Simulation summary

We ran PBEsol+DMFT at 600 K on Sr2RhO4 (I4/mmm) and found that its magnetic ions' share of the states at the poorer edge of the gap by DMFT, taken as 0 if there is no gap or a wide band sets it is 0.00 % and its electronic heat capacity coefficient by DMFT is 18.13 mJ/(mol K²). Experimentally, Sr2RhO4 (I41/acd) has a Sommerfeld coefficient of 17.71 mJ/(mol K²) (from 1.5 to 7 K, from the heat capacity, on a single crystal).
When ZrHg2In (P4/mmm) is calculated with r²SCAN, the energy above hull is 0.0 meV/atom, the cohesive energy is 2.50 eV/atom, the states at Fermi level is 0.35 per eV per atom, the unenhanced Sommerfeld coefficient is 3.28 mJ/(mol K²), the density is 11.77 g/cm³ and the formation energy with spin-orbit coupling is -0.292 eV/atom.
When Co3Pt5 (P4/mmm) is calculated with PBEsol+DMFT, the electronic heat capacity coefficient γ is 131.52 mJ/(mol K²).
When GeV2O6 (P-1) is calculated with r2SCAN+U, the vibrational entropy (50 K) is 4.5 J/(mol K), the vibrational entropy (100 K) is 22.5 J/(mol K), the vibrational entropy (200 K) is 77.4 J/(mol K), the vibrational entropy (298 K) is 133.2 J/(mol K), the vibrational entropy (600 K) is 261.9 J/(mol K) and the vibrational entropy (1000 K) is 369.9 J/(mol K).
We ran r2SCAN+rVV10 on NbOF3 (Aem2) and found that its vibrational entropy (50 K) is 8.5 J/(mol K), its vibrational entropy (100 K) is 32.0 J/(mol K), its vibrational entropy (200 K) is 78.0 J/(mol K), its vibrational entropy (298 K) is 114.5 J/(mol K), its vibrational entropy (600 K) is 191.0 J/(mol K) and its vibrational entropy (1000 K) is 252.0 J/(mol K).
When BaMoO3(SeO3) (P2_1/c) is calculated with r²SCAN, the vibrational entropy (50 K) is 24.3 J/(mol K), the vibrational entropy (100 K) is 69.3 J/(mol K), the vibrational entropy (200 K) is 148.5 J/(mol K), the vibrational entropy (298 K) is 211.5 J/(mol K), the vibrational entropy (600 K) is 343.8 J/(mol K) and the vibrational entropy (1000 K) is 452.7 J/(mol K).
We ran r²SCAN on CuMnS2 (Pmma) and found that its energy above hull is 41 meV/atom, its cohesive energy is 3.93 eV/atom, its states at Fermi level is 0.27 per eV per atom, its unenhanced Sommerfeld coefficient is 2.56 mJ/(mol K²) and its density is 4.37 g/cm³.
We ran r²SCAN on Zr4RhGa (I422) and found that its energy above hull is 12 meV/atom, its cohesive energy is 5.72 eV/atom, its states at Fermi level is 0.69 per eV per atom, its unenhanced Sommerfeld coefficient is 9.78 mJ/(mol K²) and its density is 7.47 g/cm³.
When Sc2Rh5AuB2 (P4/mbm) is calculated with r²SCAN, the energy above hull is 24 meV/atom, the cohesive energy is 5.86 eV/atom, the states at Fermi level is 0.46 per eV per atom, the unenhanced Sommerfeld coefficient is 10.9 mJ/(mol K²), the density is 9.97 g/cm³ and the formation energy with spin-orbit coupling is -0.754 eV/atom.
We ran PBEsol+DMFT on CaCo2B2N (I4/mmm) and found that its electronic heat capacity coefficient γ is 21.276 mJ/(mol K²).
We ran r2SCAN+rVV10 on Zr28.8Al5.5O65.8 glass (remark: a learned potential made the glass) and found that its vibrational entropy at 300 K is 2.15 k_B per atom and its zero-point energy is 71.5 meV/atom.
We ran r²SCAN on SrNi2B2C (I4/mmm) and found that its energy above hull is 82 meV/atom, its cohesive energy is 5.46 eV/atom, its states at Fermi level is 0.32 per eV per atom, its unenhanced Sommerfeld coefficient is 4.44 mJ/(mol K²) and its density is 5.72 g/cm³.